Simulation summary

Q: What does r2SCAN+rVV10 give for Ag2ZnSnTe4 in I-4?
A: The mean atomic volume is 31.6 Å^3/atom.

Task: estimate the r2SCAN shifted to the HSE06 gap result for KNaO6V2 in C2/c.
Answer: RI at 589 nm (8° from the c axis) 1.83, refractive index n_b at 589 nm 1.95 and refractive index (589 nm, nearly ⊥ bc plane) 1.96

Task: estimate the DFT (r2SCAN) result for Co7Pd in P-6m2.
Answer: 400–700 nm absorption cross section per volume of a sphere in water in the small-particle limit 11 μm²/μm³ and 700–1350 nm absorption cross section per volume of a sphere in water in the small-particle limit 3.7 μm²/μm³

Q: What does DFT (r2SCAN) give for NaAg(NO2)2 in Fdd2?
A: The mean phonon frequency ⟨ω⟩ for Na atoms is 172 cm^-1, the mean phonon frequency ⟨ω⟩ for Ag atoms is 74 cm^-1, the mean phonon frequency ⟨ω⟩ for N atoms is 677 cm^-1 and the mean phonon frequency ⟨ω⟩ for O atoms is 417 cm^-1.

Q: What does r2SCAN + spin-orbit coupling give for F5ITl2 in P-1?
A: The valence-band spin splitting Δ_v is 0.00 meV, the valence-band spin-splitting coefficient α is 0.00 eV Å, the conduction-band spin splitting is 0.00 meV and the spin-splitting parameter α of the conduction band is 0.00 eV Å.

In experiments on Br2Pd (C2/c), the volume is 27.39 Å³/atom (diffraction).
Q: What does DFT (r2SCAN) give for Br2Pd in Pa-3?
A: The mean atomic volume is 22.9 Å^3/atom.

Task: estimate the DFT (r2SCAN) result for Pt6AuSn in P4/mmm.
Answer: lattice parameter a 4.003 Å and c 8.005 Å

Q: What does DFT (LDA) give for SW2 in C2/m?
A: The electronic density of states near the Fermi level (within about 0.4 eV) is 0.546 states/eV per atom.

Q: What does DFT (r2SCAN) give for BaFO2Sb in Cmcm?
A: The F-site V_zz is -0.70 ×10²¹ V/m² and the electric field gradient asymmetry η at the fluorine nucleus is 0.34.

Q: What does r2SCAN+rVV10 give for Bi2ZnTiO6 in Cm?
A: The K/G is 2.16, the v_l is 4.13 km/s, the transverse elastic wave velocity v_t is 2.21 km/s, the Debye-averaged speed of sound is 2.47 km/s, the T_Debye is 308 K and the minimum lattice contribution to the thermal conductivity is 0.84 W m⁻¹ K⁻¹.

Q: What does DFT (r2SCAN) give for Au2La7Pt2 in Imm2?
A: The density ρ is 8.66 g/cm3.

Task: estimate the DFT (r2SCAN) result for GeRu2Sn in P4/mmm.
Answer: shortest Ru–Ge distance 2.63 Å and shortest Ru–Sn distance 2.77 Å

Task: estimate the DFT (r2SCAN) result for the (10-10) surface of Hf6CuAs2 in P-62m (19.0 Å film).
Answer: average distance from each atom to its closest neighbor 2.714 Å, slab thickness between the outermost nuclei 17.46 Å and shortest interatomic contact 2.582 Å

Q: What does r2SCAN+rVV10 give for FeNbTe4 in Pmn2_1?
A: The DOS at the Fermi level is 0.31 per eV per atom.

Task: estimate the HSE06 + spin-orbit coupling result for 3R-Se2W.
Answer: intrinsic Seebeck coefficient at 900 K with DOS scattering -88 uV/K

Q: What does DFT (r2SCAN) give for C2Hf4STe in P-6m2?
A: The mean atomic volume is 16.2 Å^3/atom.

Q: What does r2SCAN with HSE06 band edges give for Mg on Ga's site in AgGaGeS4 in I-4 (remark: further charges may be stable)?
A: The unpaired electron number in the q = 0 state is 1 and the unpaired electron number in the q = -1 state is 0.00.

Task: estimate the r2SCAN+rVV10 result for Ba3SiS5 in I4/mcm.
Answer: bulk modulus K 46 GPa

Q: What does DFT (r2SCAN) give for InK2LiMo3O12 in P2_1?
A: The C11 is 84.6 GPa, the C12 is 25.4 GPa, the C13 is 22.9 GPa, the C22 is 52.4 GPa, the C23 is 31.1 GPa and the C33 is 73.2 GPa.

Q: What does PET-OMat-S (machine-learned potential) give for AsCuO4Pb in P-1 (-1.5% (001) biaxial strain)?
A: The mean atomic volume is 16.7 Å^3/atom.

Task: estimate the r2SCAN + spin-orbit coupling result for Cs2F2H2Sr in I4/mmm.
Answer: SOC-corrected r2SCAN band gap 4.02 eV

Task: estimate the DFT (r2SCAN) result for Sr3Ga(BO3)3 in R-3.
Answer: E_form -2.89 eV/atom

Task: estimate the DFT (r2SCAN) result for BiCoLa4 in C2/c.
Answer: 400–700 nm absorption cross section per volume of a sphere in water in the small-particle limit 15 μm²/μm³ and 700–1350 nm absorption cross section per volume of a sphere in water in the small-particle limit 5.5 μm²/μm³

Task: estimate the DFT (r2SCAN) result for Ca5N2Sn3Sr2 in Cmmm.
Answer: average interband ε₂ between 800 and 2500 nm 8.6